DFT results

1. SrCaIr2Si2 (P4mm): r2SCAN (remark: metallic, and in good metals electrons carry most of the heat) electronic thermal conductivity at 300 K from the Wiedemann–Franz law (PBEsol) 22 W/(m·K), Pugh ratio (K/G) 1.14, longitudinal elastic wave velocity (vl) 3.84 km/s, shear wave velocity 2.44 km/s, average sound velocity 2.68 km/s, Debye temperature θD 285 K, κL,min 0.62 W/(m·K)
2. HfTaB4 (P6/mmm): r2SCAN (remark: metallic, and in good metals electrons carry most of the heat) κe (Wiedemann–Franz, 300 K) 110 W/(m·K), Pugh ratio (K/G) 1.21, longitudinal elastic wave velocity (vl) 7.14 km/s, shear wave velocity 4.47 km/s, average sound velocity 4.93 km/s, Debye temperature θD 693 K, κL,min 2.0 W/(m·K)
3. TmCo2Ge2 (I4/mmm): r2SCAN (remark: metallic, and in good metals electrons carry most of the heat) electronic thermal conductivity at 300 K from the Wiedemann–Franz law (PBEsol) 42 W/(m·K), Pugh ratio (K/G) 1.44, longitudinal elastic wave velocity (vl) 4.91 km/s, shear wave velocity 2.95 km/s, average sound velocity 3.26 km/s, Debye temperature θD 391 K, κL,min 0.98 W/(m·K)
4. Mg3Pd4Al (I4/mmm): r2SCAN (remark: metallic, and in good metals electrons carry most of the heat) κe (Wiedemann–Franz, 300 K) 130 W/(m·K), Pugh ratio (K/G) 3.52, longitudinal elastic wave velocity (vl) 4.75 km/s, shear wave velocity 2.16 km/s, average sound velocity 2.43 km/s, Debye temperature θD 292 K, κL,min 0.82 W/(m·K)
5. YRhPt (Imma): r2SCAN (remark: metallic, and in good metals electrons carry most of the heat) κe (Wiedemann–Franz, 300 K) 20 W/(m·K), Pugh ratio (K/G) 2.44, longitudinal elastic wave velocity (vl) 4.77 km/s, shear wave velocity 2.45 km/s, average sound velocity 2.75 km/s, Debye temperature θD 312 K, κL,min 0.78 W/(m·K)
6. SrNb4O6 (P4/mmm): r2SCAN (remark: metallic, and in good metals electrons carry most of the heat) κe (Wiedemann–Franz, 300 K) 19 W/(m·K), Pugh ratio (K/G) 1.74, longitudinal elastic wave velocity (vl) 7.49 km/s, shear wave velocity 4.27 km/s, average sound velocity 4.75 km/s, Debye temperature θD 603 K, κL,min 1.6 W/(m·K)
7. PtGaGe (F-43m): r2SCAN (remark: metallic, and in good metals electrons carry most of the heat) κe (Wiedemann–Franz, 300 K) 50 W/(m·K), Pugh ratio (K/G) 5.55, longitudinal elastic wave velocity (vl) 3.95 km/s, shear wave velocity 1.51 km/s, average sound velocity 1.71 km/s, Debye temperature θD 195 K, κL,min 0.57 W/(m·K)
8. MoRu3 (P-6m2), T = 300 K: r2SCAN (remark: metallic, and in good metals electrons carry most of the heat; the lattice part leaves out scattering by electrons, so may be too high) κe (Wiedemann–Franz, 300 K) 41 W/(m·K), a-axis lattice thermal conductivity 25 W/(m·K), κ_lat (b axis) 25 W/(m·K), c-axis phonon thermal conductivity kph 17 W/(m·K)
9. HfIr4Al3 (P4/mmm): r2SCAN (remark: metallic, and in good metals electrons carry most of the heat) electronic thermal conductivity at 300 K from the Wiedemann–Franz law (PBEsol) 83 W/(m·K), Pugh ratio (K/G) 2.10, longitudinal elastic wave velocity (vl) 5.18 km/s, shear wave velocity 2.80 km/s, average sound velocity 3.12 km/s, Debye temperature θD 381 K, κL,min 1.0 W/(m·K)
10. bcc elemental iron: r2SCAN (remark: metallic, and in good metals electrons carry most of the heat) electronic thermal conductivity at 300 K from the Wiedemann–Franz law (PBEsol) 120 W/(m·K), Pugh ratio (K/G) 2.66, longitudinal elastic wave velocity (vl) 5.81 km/s, shear wave velocity 2.91 km/s, average sound velocity 3.26 km/s, Debye temperature θD 427 K, κL,min 1.2 W/(m·K); vs measured: longitudinal speed of sound 5912 m/s (bcc, polycrystal), transverse speed of sound 3240 m/s, or 3.24 km/s (298 K, Armco iron), mean speed of sound 3.47 km/s (polycrystal, 300 K, nuclear resonant inelastic X-ray scattering), Debye temperature 467 K (bulk Fe, approximate value)
11. C16 copper dialuminide, T = 300 K: r2SCAN (remark: metallic, and in good metals electrons carry most of the heat; the lattice part leaves out scattering by electrons, so may be too high) κe (Wiedemann–Franz, 300 K) 130 W/(m·K), κL 5.8 W/(m·K), isotopically pure lattice thermal conductivity 5.8 W/(m·K), polycrystalline lattice thermal conductivity (100 nm grain size) 4.0 W/(m·K), lattice thermal diffusivity αL 2.2 mm²/s, heat capacity at constant volume (Cv) 2.62 MJ/(m³ K), heat-capacity-weighted anharmonic phonon linewidth as a percentage of frequency 2.2
12. TiVB4 (Immm): r2SCAN (remark: metallic, and in good metals electrons carry most of the heat) κe (Wiedemann–Franz, 300 K) 98 W/(m·K), Pugh ratio (K/G) 1.05, longitudinal elastic wave velocity (vl) 11.4 km/s, shear wave velocity 7.37 km/s, average sound velocity 8.09 km/s, Debye temperature θD 1198 K, κL,min 3.6 W/(m·K)
13. MgTiRh (P4/nmm): r2SCAN (remark: metallic, and in good metals electrons carry most of the heat) κe (Wiedemann–Franz, 300 K) 28 W/(m·K), Pugh ratio (K/G) 1.46, longitudinal elastic wave velocity (vl) 5.65 km/s, shear wave velocity 3.38 km/s, average sound velocity 3.74 km/s, Debye temperature θD 440 K, κL,min 1.1 W/(m·K)
14. RhPdAs (P4/nmm): r2SCAN (remark: metallic, and in good metals electrons carry most of the heat) electronic thermal conductivity at 300 K from the Wiedemann–Franz law (PBEsol) 29 W/(m·K), Pugh ratio (K/G) 3.85, longitudinal elastic wave velocity (vl) 4.70 km/s, shear wave velocity 2.07 km/s, average sound velocity 2.33 km/s, Debye temperature θD 278 K, κL,min 0.79 W/(m·K)
15. Rh2VGe (I4/mmm): r2SCAN (remark: metallic, and in good metals electrons carry most of the heat) electronic thermal conductivity at 300 K from the Wiedemann–Franz law (PBEsol) 16 W/(m·K), Pugh ratio (K/G) 2.51, longitudinal elastic wave velocity (vl) 5.88 km/s, shear wave velocity 3.00 km/s, average sound velocity 3.36 km/s, Debye temperature θD 418 K, κL,min 1.2 W/(m·K)
16. ordered BaIn0.5Ga1.5 (Cm): r2SCAN (remark: metallic, and in good metals electrons carry most of the heat) electronic thermal conductivity at 300 K from the Wiedemann–Franz law (PBEsol) 21 W/(m·K), Pugh ratio (K/G) 1.34, longitudinal elastic wave velocity (vl) 3.50 km/s, shear wave velocity 2.14 km/s, average sound velocity 2.37 km/s, Debye temperature θD 233 K, κL,min 0.47 W/(m·K)